{"formula": "NaPbMnO4", "sg": "Imma", "xc": "r²SCAN+U", "average electron effective mass [m_e]": 0.42}
{"formula": "HfSiO₄ glass", "case": "Nb_Si defect", "xc": "DFT-HSE06", "remark": "this method missed its lab check; a learned potential made the glass", "std. dev. over sites, vertical level vs. VBM, +1 → 0 [eV]": 0.16, "std. dev. over sites, vertical level vs. VBM, 0 → +1 [eV]": 0.28, "std. dev. over sites, vertical level vs. VBM, -1 → 0 [eV]": 0.86}
{"formula": "Ba4Bi3SnO12", "sg": "R-3", "xc": "r²SCAN+rVV10, from the optical spectrum", "Drude plasma frequency [eV]": 2.28}
{"formula": "Ga₂NiSc", "sg": "Cmcm", "xc": "DFT-r2SCAN", "per-atom electron population of the occupied Sc(3d) states": 1.9, "Sc 3d-band center vs. EF (occupied states) [eV]": -2.01, "per-atom electron population of the occupied Ni(3d) states": 8.8, "Ni 3d-band center vs. EF (occupied states) [eV]": -2.08, "per-atom electron population of the occupied Ga(4s) states": 1.1, "Ga 4s-band center vs. EF (occupied states) [eV]": -6.86}
{"formula": "SrAg₂O₂", "sg": "P-3m1", "xc": "DFT-PBEsol", "average volume per atom [Å³ per atom]": 15.4}
{"formula": "SrAg2TeSe", "sg": "P3m1", "xc": "r²SCAN+rVV10 and r²SCAN", "effective LO phonon energy ħω_LO [meV]": 19}
{"formula": "Lu₂CI₂", "sg": "P-3m1", "xc": "DFT-HSE06", "theoretical direct gap Eg^dir [eV]": 1.79, "theoretical fundamental gap including spin–orbit effects [eV]": 0.74, "theoretical lowest direct energy gap with spin–orbit effects [eV]": 1.72}
{"formula": "C₈H₁₂CdN₆S₄", "sg": "P2₁/c", "xc": "DFT-HSE06", "theoretical direct gap Eg^dir [eV]": 4.87, "theoretical fundamental gap including spin–orbit effects [eV]": 4.86}
{"formula": "BaMo₂O₁₁Se₂", "sg": "Cmc2₁", "xc": "DFT-r2SCAN", "electronic contribution to the dielectric constant": 3.73, "ε_ion": 10.3, "n": 1.93, "refractive index anisotropy (Δn)": 0.195, "sub-bandgap reflectance": 0.101, "high-frequency polarizability α∞ [Å³ per formula unit]": 28.2}
{"formula": "Ga₃Ru₄Mo", "sg": "I4/mmm", "xc": "r²SCAN+DMFT at 600 K with a fixed double counting", "share of the density of states projected onto magnetic ions at the poorer gap edge in dynamical mean-field theory (0 if there is no gap or a wide band sets it) [%]": 0.00}
{"formula": "CrMnPd6", "sg": "P4/mmm", "xc": "DFT-r2SCAN", "density of states at the Fermi level [per eV per atom]": 0.99}
{"formula": "Ba2Pt8As", "sg": "Amm2", "xc": "DFT-r2SCAN", "maximum ρλ over the transport axes [×10⁻¹⁶ Ω m²]": 36.8}
{"formula": "In₃TeSe₃", "sg": "R-3", "xc": "r²SCAN+rVV10", "mean In Bader volume [Å³]": 22.5, "mean Te Bader volume [Å³]": 37.0, "mean Se Bader volume [Å³]": 33.8}
{"formula": "Ta2PtSe7", "sg": "C2/m", "xc": "r²SCAN + SOC", "remark": "The undoped crystal's own electrons and holes change the coefficient by 10 μV/K or more up to 10²⁰ per cm³ at 300 K, up to 10²¹ at 600 K and up to 10²¹ at 900 K, and the second set's often at heavier doping and lower temperature too. Those values, of which some even have their sign reversed, hang on the overlap, and on giving electrons and holes the same relaxation time. r2SCAN can close a real gap. HSE06 gives these bands no gap", "equilibrium electron-hole pair density of the undoped crystal at 300 K [per cm³]": 2.7e+20, "equilibrium electron-hole pair density of the undoped crystal at 600 K [per cm³]": 2.9e+20, "equilibrium electron-hole pair density of the undoped crystal at 900 K [per cm³]": 3.4e+20}
{"formula": "SnZn₃O₅", "sg": "Pmn2₁", "xc": "r²SCAN+rVV10", "theoretical direct gap Eg^dir [eV]": 1.15}
{"formula": "Sn₁₂Pd₄La", "sg": "Im-3", "xc": "DFT-r2SCAN", "asymmetry parameter η of the Sn EFG tensor": 0.43}
{"formula": "NiCuBaF₇", "sg": "C2", "xc": "DFT-HSE06", "theoretical direct gap Eg^dir [eV]": 1.93}
{"formula": "Rh₈MgY₃", "sg": "R3m", "xc": "DFT-r2SCAN", "width of the hyperbolic region [eV]": 0.00, "avg. Im ε_inter for λ from 800 to 2500 nm": 60}
{"formula": "V₆BaO₁₁", "sg": "P6₃/mmc", "xc": "DFT-r2SCAN", "E_form [eV per atom]": -2.78}
{"formula": "Ga₂Cu₃Sr", "sg": "P6/mmm", "xc": "DFT-r2SCAN", "volume-normalised absorption cross-section of a small spherical particle in water over 400–700 nm [μm²/μm³]": 21, "volume-normalised absorption cross-section of a small spherical particle in water over 700–1350 nm [μm²/μm³]": 5.6}
{"formula": "GaLaSr₂O₅", "sg": "Fmmm", "xc": "DFT-r2SCAN", "density of states effective mass for electrons [m_e]": 2.5, "conduction-band effective DOS at 300 K [per cm³]": 9.7e+19, "energy difference between the first and second conduction bands [eV]": 0.66, "hole effective mass [m_e]": 1.1, "valence-band density-of-states effective mass [m_e]": 2.2, "Nv at 300 K [per cm³]": 8.3e+19}
{"formula": "GaAl4P5", "sg": "Imm2", "xc": "DFT-r2SCAN", "temperature coefficient of the conduction band edge at 300 K (fixed lattice) [meV/K]": -0.15, "fixed-lattice zero-point renormalisation of the conduction band edge [meV]": -42, "conduction band edge shift at 300 K (fixed lattice) [meV]": -70}
{"formula": "CoSO4", "sg": "I-4", "xc": "r²SCAN+U", "VB1–VB2 splitting in the spin channel of the VBM [eV]": 0.20}
{"formula": "ZnWO4", "sg": "P2/c", "case": "+2.4% uniaxial strain along [001], other dimensions held", "xc": "DFT-r2SCAN", "remark": "without LO-TO splitting", "highest-frequency Γ mode without LO–TO splitting [cm⁻¹]": 889, "experiment": "unstrained ZnWO4 (wolframite, monoclinic, P2/c): highest zone-centre phonon 908 cm⁻¹ (powder, 300 K, Raman scattering)"}